Computed values

Q: What does r²SCAN give for Sc2Pd3Au4 (C2/m)?
A: The atomic volume is 16.9 Å^3/atom.

Task: estimate the HSE06 result for CaTeO₃ (P2₁, #4).
Answer: atomic volume 17.7 Å^3/atom
As measured, it has a volume of 17.48 Å³/atom (diffraction).